First-principles data

LAK run on silver sulfide (Ag2S) in Pn-3m, No. 224 finished: volume = 27.8 Å³/atom; vs experiment: Ag2S (P21/c): volume 17.97 Å³/atom (diffraction)
r²SCAN+rVV10 run on CsTlPo2 in I4/mcm, No. 140 finished: calculated band gap = 0.15 eV
CHGNet 0.3.0 (machine-learned potential) run on Sc2InN3 in P-3m1, No. 164, ε_biax = +3% in the (0001) plane finished: energy relative to the unstrained cell = 16.85 meV/atom, mean in-plane stress, positive in tension = 7.171 GPa
RPBE run on Y2O3 in P-3m1, on the lattice of La2O3 (remark: doubtful) finished: mean electron effective mass = 0.81 m_e
r2SCAN meta-GGA run on CsFe2F6 in Fd-3m finished: density = 4.14 g/cm³, energy above competing phases = -31 meV/atom, cohesive energy = 4.43 eV/atom, states at Fermi level = 0.45 per eV per atom
DFT (PBEsol) run on SnSi2Ge3 in I-4m2, (100) surface, 4.0 Å film, hydrogen-capped finished: surface electron affinity = 3.28 eV
DFT (PBEsol) run on (100)-oriented rutile-type zirconia surface, 9.7 Å thick film finished: surface ionization energy = 7.59 eV
r2SCAN meta-GGA run on HfInB in P-3m1, No. 164 finished: density = 10.32 g/cm³, cohesive energy = 5.56 eV/atom, states at Fermi level = 0.47 per eV per atom
DFT (PBE) run on BaCuMn2O6 in C2/m, No. 12 finished: volume = 14.0 Å³/atom
PBEsol, for the best-conducting or the mean polarisation run on TcRuAl2 in Fm-3m, No. 225, wavelength: 633, thickness: 10 finished: energy of the lowest plasmon for the best-conducting or the mean polarisation = 2.35 eV
r2SCAN meta-GGA run on Li2Mg5Ni3O10 in P-1, No. 2 finished: largest atomic moment = 1.61 μB, lead of parallel spins over the best other order = -3 meV per magnetic atom
PBEsol+DMFT at 600 K with a fixed double counting run on Mn4Al3Si5 in P4mm, No. 99, double counting: fixed, kelvin: 600 finished: magnetic ions' share of the states at the poorer edge of the gap by DMFT, taken as 0 if there is no gap or a wide band sets it = 0.0 %, mean lasting moment of the Mn atoms by DMFT = 0.4 μB
PBE+D3(BJ) run on ordered In0.5Ga0.5S in R3m, No. 160, nanosheet, layer count 1 finished: cleavage energy = 0.30 J/m2
HSE06 hybrid DFT run on KNa2TaTe4 in I-42m, No. 121 finished: calculated band gap = 1.44 eV
PET-OMAD-S (machine-learned potential) run on LaLiSi in P6_3/mmc, No. 194 finished: bulk modulus = 53 GPa
r2SCAN meta-GGA run on barium digermanide (BaGe2) in P6_3/mmc, No. 194 finished: volume = 27.8 Å³/atom; vs experiment: BaGe2 (I41/amd): volume 27.93 Å³/atom (diffraction)
r²SCAN+rVV10 run on Ba4Bi2O in I4mm, No. 107 finished: density-of-states mass of the electrons = 0.28 mₑ, electron mass in the lightest direction = 0.18 mₑ, electron mass in the heaviest direction = 0.89 mₑ, electrons' distance to the next band at their edge = 0.36 eV, density-of-states mass of the holes = 0.85 mₑ, hole mass in the lightest direction = 0.22 mₑ
r2SCAN meta-GGA run on Cd2SnBr6 in P-31m finished: net magnetic moment = 0.00 μB/atom
r2SCAN meta-GGA run on Ti2B2O in R-3m, No. 166 finished: volume = 9.0 Å³/atom
rev-vdW-DF2 run on thallium fluoride-I finished: calculated least direct gap = 2.93 eV
r2SCAN meta-GGA run on rubidium hexafluorosilicate (Rb2SiF6) in P-3m1, No. 164 finished: density = 3.86 g/cm³, energy above competing phases = 7 meV/atom, cohesive energy = 4.66 eV/atom; vs experiment: Rb2SiF6 (Fm-3m): density 3.33 g/cm³
PBE+D3(BJ) run on 2H-tin disulfide in P-3m1, No. 164, ε_biax = -0.5% in the (0001) plane finished: volume = 22.4 Å³/atom
r2SCAN meta-GGA run on PdHg in P-43m, no spin finished: formation energy = -0.08 eV/atom; vs experiment: PdHg (P4/mmm): formation enthalpy -11.3 kcal/mol
revPBE run on A15 V3Co (remark: doubtful) finished: density of states within about 0.2 eV of the Fermi level = 0.755 states/eV per atom
HSE06 hybrid DFT run on Mg2WTe2Cl4 in P3m1, No. 156 finished: calculated band gap = 1.33 eV
DFT-LDA run on HfTi4N5 in R-3m finished: depth of absorption at 30.4 nm by TDDFT = 7.4 nm, depth of absorption at 58.4 nm by TDDFT = 5.5 nm, reflectance at 30.4 nm by TDDFT = 2.63 %, reflectance at 58.4 nm by TDDFT = 22.8 %
DFT (PBE) run on Cs2HgI4 in P21/m finished: density = 4.27 g/cm³, energy above competing phases = -8 meV/atom, cohesive energy = 2.05 eV/atom
r²SCAN+rVV10 run on CsKPtP2 in Cmcm, No. 63 finished: highest vibration at Γ, without the longitudinal shift = 510 cm⁻¹, frequency of the strongest Raman line = 256 cm⁻¹, scattering efficiency of the strongest Raman line above 50 cm⁻¹ = 4265.9 10⁻⁹ per cm and steradian, scattering efficiency of all the Raman lines above 50 cm⁻¹, longitudinal ones aside = 10346.2 10⁻⁹ per cm and steradian, share of the strongest Raman line in the spectrum's area = 41 %
r2SCAN meta-GGA run on TaWNb2 in F-43m, No. 216 finished: lowest optical phonon at the zone centre (negative if imaginary) = 160.7 cm⁻¹, electron-phonon coupling constant λ = 0.731, electrons' mean free path at 300 K = 5.131 nm
r2SCAN meta-GGA run on Lu6MoSb2 in P-62m, No. 189 finished: formation energy = -0.60 eV/atom
r²SCAN+rVV10 run on Cs2PdI4 in P4/mmm finished: density = 4.26 g/cm³, energy above competing phases = 33 meV/atom, cohesive energy = 2.80 eV/atom
r2SCAN meta-GGA run on MnHg in P4/mmm finished: density = 11.62 g/cm³, energy above competing phases = 41 meV/atom, cohesive energy = 1.80 eV/atom, states at Fermi level = 0.46 per eV per atom